Computed values

formula & symmetry & system & method & remark & result & lab value \\
\hline
Al2Si2O7 & C2/c & interstitial Si & HSE06 & - & ε(+2/+4) − Ev 3.05 eV; Ec − ε(+2/+4) 4.14 eV; ε(0/+2) − Ev 4.52 eV; Ec − ε(0/+2) 2.67 eV; ε(-1/0) − Ev 5.09 eV; Ec − ε(-1/0) 2.09 eV & - \\
MnPdRhSe4 & Cm & - & r2SCAN & - & Drude plasma frequency 2.16 eV; rms Fermi velocity ⟨v_F²⟩^(1/2) 3.36 ×10⁵ m/s; ρ·λ 38.5 ×10⁻¹⁶ Ω m²; minimum unscreened plasma frequency 1.61 eV; maximum plasma frequency 2.46 eV; figure of merit ρλ along the optimal transport axis 30.5 ×10⁻¹⁶ Ω m² & - \\
rhombohedral Fe8Si7Ge & #146 & - & MACE-MPA-0 (machine-learned potential) & - & bulk modulus B0 178 GPa & - \\
rhombohedral NaCeBe2H8 & #148 & - & r2SCAN & - & me* in the ab plane 38 mₑ & - \\
PtTlSb & F-43m & (210) surface & r²SCAN+rVV10 & perhaps lowered by a distortion & E_surf 0.6 J m-2 & - \\
trigonal Cd3Hg2ZnSe6 & #156 & with the lattice vectors of Cd3Hg2ZnS6 & LDA & doubtful: the gap is so narrow that the bands may be crossed or inverted & theoretical band gap 0.1 eV & - \\
tetragonal GaGe2P & #122 & - & PET-OMat-S (machine-learned potential) & - & elastic stiffness constant C44 49.26 GPa; Poisson's ratio (Voigt–Reuss–Hill average) 0.225; estimated Vickers hardness (empirical correlation) 6.020 GPa; aggregate compressional wave velocity VP 4.986 km/s; transverse elastic wave velocity in the polycrystal 2.971 km/s; θD from the mean sound velocity 346.3 K & - \\
tetragonal CuMnAs & #129 & -3% biaxial (001) strain at constant perpendicular cell length & PBEsol & not the ground state & electronic density of states near the Fermi level (within about 0.2 eV) 0.690 states/eV per atom; spin polarization around the Fermi energy -13.87 %; largest atomic spin magnetic moment 2.244 Bohr magnetons; strain energy per atom 16.93 meV per atom; average in-plane stress (σxx + σyy)/2 (tensile > 0) -6.768 GPa & CuMnAs (tetragonal Cu2Sb type, P4/nmm): ordered moment = 3.6 μB (film, for Mn, 300 K, neutron diffraction) \\